Computed values

compound	symmetry	case	experiment	theory	remark	result
InAl2C (indium aluminum carbide)	R-3m	-	-	r2SCAN meta-GGA	-	calculated energy gap 0.00 eV
Hf2ZrMo	P4/mmm	-	-	r2SCAN meta-GGA	-	wavelength of the reflectance dip 420 nm; R_min at the reflectivity dip 43 %
Bi2HgSe2S2	R-3m	(0001) surface	-	r2SCAN+D4	-	surface energy per unit area 0.13 J m-2
Zn2TiO4 (zinc titanium oxide)	Imma	Al in an interstitial position	-	the study of a defect (r2SCAN, against HSE06's band edges, with one trapped carrier's self-interaction removed)	-	defect formation energy for a midgap Fermi level, minimized over the allowed atomic chemical potentials -0.59 eV; formation energy of the interstitial with the Fermi level at midgap, referenced to the pure element -4.18 eV
KCdSb (potassium cadmium antimonide)	P4/nmm	K self-interstitial, at the defect's most favorable μ limit	-	r2SCAN+rVV10 with HSE06 band edges	-	formation energy at the VBM for charge state +1 0.92 eV; formation energy at the VBM for charge state 0 1.28 eV
NdOsSi3 (neodymium osmium silicide)	I4mm	-	-	r2SCAN meta-GGA	-	frequency-pressure slope of the highest phonon mode 3.8 cm-1/GPa; −d ln ω_max/d ln V 1.18; lowest mode Grüneisen constant from 50 cm-1 upwards 1.18; volumetric elastic modulus 129 GPa
Sr3Fe2O5Br2	I4/mmm	-	-	r2SCAN+U+rVV10	-	energy above hull (E_hull) 0.0 meV per atom; ρ 5.14 g/cm³
Ti2SiGeO8	I-4m2	cell parameters taken from Zr2SiGeO8	-	SCAN+rVV10	-	hole conductivity effective mass (directional harmonic mean) 2.631 m0; median of the energy distribution of optical transitions 5.295 eV
Na4Cd2Si3O10	C2/c	-	-	r2SCAN meta-GGA	-	incompressibility 77 GPa
Eu3NbO6 (europium niobium oxide)	P2_1/c	(001) surface, top layer O, then 2 Eu and, on the other side, top layer O, then O and EuNb	-	r2SCAN meta-GGA	-	averaged surface energy E_surf 1.05 J m-2; isotropic part of the mean tensile surface stress 0.5 N/m
CaAgP (calcium silver phosphide)	P-62m	-	-	r2SCAN meta-GGA	without LO-TO splitting	highest-frequency Γ mode without LO–TO splitting 269 cm^-1
Mo3Co4Sn2	P-3m1	+2.25% shear strain between [1-100] and [0001]	-	HISS	-	calculated energy gap 0.00 eV
Na2PtC2	P-3m1	-	-	r2SCAN meta-GGA	-	electronic part of the relative permittivity (εel) 9.46; lattice contribution to the static dielectric constant 3.77; refractive index n 3.07; linear birefringence 2.395; sub-bandgap reflectance 0.259; αel 15.9 Å³ per formula unit
Cs2Ag2TiSe4 (cesium silver titanium selenide)	C222	-	-	r2SCAN+rVV10	-	energy above hull (E_hull) 0.0 meV per atom; cohesive energy 3.73 eV/atom; ρ 5.19 g/cm³
bilayer with ScOBr on top of GaS	-	-	-	HSE06 with r2SCAN's spin-orbit shift	-	calculated band gap Eg of the bottom layer 3.30 eV; calculated band gap Eg of the top layer 4.83 eV
Ag-In compound Ag5In2	Cccm	-	-	r2SCAN meta-GGA	-	plasma frequency ωp 7.00 eV; Fermi-surface rms average of vF 10.9 ×10⁵ m/s; figure of merit ρ0λ 11.4 ×10⁻¹⁶ Ω m²; lowest free-carrier plasma energy 6.65 eV; ħω_p (max) 7.43 eV; figure of merit ρλ along the optimal transport axis 10.2 ×10⁻¹⁶ Ω m²
cubic Mg2Si	-	-	formation enthalpy -67 kJ/mol	PET-OMat (a learned potential that was trained on PBE), at its own relaxed structure and not DFT's	-	formation energy per atom -0.15 eV/atom
γ-ErH3	-	p-type carriers	-	r2SCAN + spin-orbit coupling	The undoped crystal's own electrons and holes change the coefficient by 10 μV/K or more up to 10¹⁹ per cm³ at 300 K, up to 10²⁰ at 600 K and up to 10²⁰ at 900 K, and the second set's often at heavier doping and lower temperature too. Those values hang on the gap, and on giving electrons and holes the same relaxation time. r2SCAN can close a real gap. In the DFT code and without spin-orbit coupling, HSE06 gives these bands a gap of 0.15 eV	Seebeck coefficient (1e+18 cm⁻³ doping, 300 K) 9 μV/K; Seebeck coefficient (1e+19 cm⁻³ doping, 300 K) 29 μV/K; Seebeck coefficient (1e+20 cm⁻³ doping, 300 K) 48 μV/K
Ta2WTe6 (tantalum tungsten telluride)	C2/m	-	-	r2SCAN+rVV10	-	exfoliation energy 23.2 meV/Å^2; E_exf 89 meV per atom; monolayer density of states at the Fermi level 0.29 per eV per atom; band overlap energy of an isolated layer 0.13 eV; Φ_monolayer 4.78 eV
CoRh2Te6 (cobalt rhodium telluride)	C2/m	-	-	r2SCAN+rVV10	-	bare Drude plasma energy 4.49 eV; lowest of the three principal unscreened plasma energies 3.53 eV; energy of the lowest-lying plasmon 19.02 eV; percentage of solar radiation absorbed by an opaque slab 42 %; VLT (10 nm film) 22 %; spectral extent of optical hyperbolicity 0.00 eV
CuAlZrS4 (copper aluminum zirconium sulfide)	Imma	electron transport	-	HSE06 + spin-orbit coupling	-	Seebeck coefficient (1e+18 cm⁻³ doping, 300 K) -354 μV/K; Seebeck coefficient (1e+19 cm⁻³ doping, 300 K) -171 μV/K; Seebeck coefficient (1e+20 cm⁻³ doping, 300 K) -57 μV/K
Ge2SiN4	I-42d	-	-	GW (G0W0 from r2SCAN)	-	lowest photon energy hν with α ≥ 10 μm⁻¹ 6.062 eV; reflectance at 589 nm 12.83 %; index of refraction at 589 nm 2.116; 589 nm extinction coefficient 0.000; index of refraction at 193 nm 2.580; 193 nm extinction coefficient 0.209
Pu4Cl5F4	I4/m	-	-	r2SCAN+U	-	magnitude of the Pu spin magnetic moment with spin-orbit coupling 4.84 Bohr magnetons; net μ_spin (SOC) 22.45 μB per formula unit
Sr-Ag-In compound Sr2AgIn	Fm-3m	-	-	r2SCAN meta-GGA	-	wavelength of the reflectance dip 650 nm; R_min at the reflectivity dip 36 %